{"compound": "rock-salt sodium hydride", "method": "r²SCANh", "computed band gap [eV]": 5.02}
{"compound": "baria", "space_group": "P4_2/mmc", "method": "an optimally tuned hybrid with spin-orbit coupling", "computed band gap [eV]": 3.41, "observed": "BaO (Fm-3m): band gap = 4.2 eV (single crystal)"}
{"compound": "Ba3SrSi2S8", "space_group": "C2", "method": "DFT-PBEsol", "computed band gap [eV]": 3.02}
{"compound": "Fe2Ir9Zn", "space_group": "P4/mmm", "method": "DFT-r2SCAN", "computed band gap [eV]": 0.00}
{"compound": "HfGa31Sb32", "space_group": "P-43m", "method": "DFT-HSE06", "computed band gap [eV]": 0.17}
{"compound": "dilithium peroxide", "space_group": "P4_2/mnm", "system": "-3% biaxial strain parallel to (001)", "method": "PBEsol+D3(BJ)", "remark": "doubtful: it relaxed to a cell whose proportions differ from the given one's by over 8%", "computed band gap [eV]": 3.02, "observed": "unstrained LiO (P63/mmc): optical gap = 3.0 eV (powder, 295 K, UV/Vis diffuse reflectance)"}
{"compound": "Hf3ZrN4", "space_group": "Pm-3m", "method": "DFT-r2SCAN", "computed band gap [eV]": 0.00}
{"compound": "Sr4SbAs", "space_group": "P4/mmm", "method": "DFT-HSE06", "computed band gap [eV]": 0.00}